DFT results

At the DFT-r2SCAN level, anti-bixbyite Zn<sub>3</sub>N<sub>2</sub> (at T = 300 K) shows a force from third-order IFCs as % of that from second-order IFCs at classical thermal displacements of 21, a 4ph percentage of the scattering rate of heat-carrying modes of 9 and a coherences' conductivity κ<sub>C</sub> as a percentage of total lattice thermal conductivity of 25.
At the MACE-MPA-0 (machine-learned potential) level, AgCa<sub>2</sub>GaTe<sub>4</sub> in I-42m shows a Voigt–Reuss–Hill shear modulus of 5.86 GPa, an isotropic Young's modulus in the Voigt–Reuss–Hill (VRH) scheme of 16.50 GPa, an elastic stiffness c11 of 38.79 GPa, an elastic stiffness c12 of 26.15 GPa, an elastic stiffness c13 of 27.48 GPa and an elastic stiffness c33 of 32.85 GPa.
According to r²SCAN + SOC, CaNH in Pnma has a valence-band spin splitting of 0.00 meV, a valence-band spin-splitting coefficient α of 0.00 eV Å, a spin splitting of the conduction band of 0.00 meV and a coefficient α of the linear-in-k spin splitting in the conduction band of 0.00 eV Å.
According to DFT-PBEsol, ZnTe in F-43m has a volume per atom of 27.9 Å³ per atom. In the lab, it shows a volume of 28.22 Å³/atom (diffraction).
According to DFT-r2SCAN, NiIr<sub>3</sub>Si<sub>2</sub> in P-4m2 has an unscreened Drude plasma frequency ħω_p of 7.04 eV, a minimum Drude plasma frequency over polarization directions of 6.58 eV, an energy of the lowest-lying plasmon of 22.54 eV, a plasmonic figure of merit −ε′/ε″ at 633 nm of 0.77, a solar absorptance α<sub>s</sub> (opaque) of 28 % and a luminous transmittance of a 10 nm thick film of 33 %.
According to r²SCAN + SOC, negative charge carriers (e⁻) in SrLaGa<sub>3</sub>O<sub>7</sub> in Cmm2 has a Seebeck coefficient (1e+18 cm⁻³ doping, 900 K) of -521 μV K⁻¹, a Seebeck coefficient (1e+19 cm⁻³ doping, 900 K) of -325 μV K⁻¹ and a Seebeck coefficient (1e+20 cm⁻³ doping, 900 K) of -146 μV K⁻¹.
At the DFT-HSE06 level, Cu<sub>2</sub>Sn<sub>3</sub> in P6<sub>3</sub>/mmc shows a mean density of states in a window of roughly ±0.2 eV centred on E<sub>F</sub> of 0.333 states/eV per atom.
At the r²SCAN+rVV10 and r²SCAN level, ordered CdTe<sub>0.25</sub>Se<sub>0.75</sub> in R3m shows a Fröhlich coupling constant α for electrons of 0.326, a polaron binding energy for electrons of 7.9 meV, a conduction-band polaron mass of 0.090 m0, a hole Fröhlich parameter α<sub>h</sub> of 0.997 and a hole-polaron binding energy E<sub>b</sub> of 24 meV.
According to DFT-HSE06, the complex formed by a substitutional beryllium impurity at the boron site and antisite nitrogen on the boron sublattice (BeB–NB) in hexagonal BN has a M<sub>tot</sub> (q = +1) of 0 μB, a M<sub>tot</sub> (q = 0) of 1 μB and a M<sub>tot</sub> (q = -1) of 0 μB.
At the HSE06 + SOC level, electrons in ScTiSbO6 in P-31c shows a maximum power factor divided by relaxation time at 300 K of 19 ×10¹⁰ W/(m K² s), a maximum power factor divided by relaxation time at 600 K of 38 ×10¹⁰ W/(m K² s) and a maximum power factor divided by relaxation time at 900 K of 40 ×10¹⁰ W/(m K² s).
According to r²SCAN with HSE06 band edges, a substitutional oxygen impurity at the nitrogen site (ON) in beta-Ca<sub>3</sub>N<sub>2</sub> (at the allowed chemical potentials that minimize its formation energy) (remark: further charges may be stable) has a defect formation energy at the valence band maximum (q = +1) of -0.92 eV and a defect formation energy at the valence band maximum (q = 0) of 0.78 eV.
According to DFT-r2SCAN, Tb<sub>2</sub>O<sub>2</sub>Se in P-3m1 has a volume per atom of 17.5 Å³ per atom.
At the DFT-r2SCAN level, Ca<sub>2</sub>Rh<sub>4</sub>Sn<sub>3</sub>Ge in P-4m2 shows a product of resistivity and electron mean free path along the least favourable axis of 41.5 ×10⁻¹⁶ Ω m².
At the r²SCAN+rVV10 level, CsRbAuCl in R3m shows a conduction-band density-of-states effective mass of 0.45 m0, a N<sub>C</sub> (300 K) of 7.7e+18 cm⁻³, an E<sub>CB2</sub> − E<sub>CB1</sub> of 2.41 eV, an effective mass of a hole (m*<sub>h</sub>) of 3.4 m0, a density of states effective mass of holes of 9.2 m0 and an effective density of states in the valence band at 300 K of 7e+20 cm⁻³.
According to DFT-r2SCAN, BaPdO(AsO<sub>4</sub>) in C2/c has a shear modulus of elasticity of 24.3 GPa, a Young's modulus of 65.1 GPa, a Poisson's ratio ν of 0.34, a density ρ of 5.37 g cm⁻³, a bulk modulus −V(∂P/∂V) of 57.0 GPa and a universal anisotropy index A^U of 5.8.
According to r²SCAN+rVV10 shifted to the HSE06 gap, Ba3GaS4Br in Pnma has an a-axis refractive index at 589 nm of 2.23, a refractive index n<sub>b</sub> at 589 nm of 2.26 and a refractive index at 589 nm for light polarized along c of 2.21.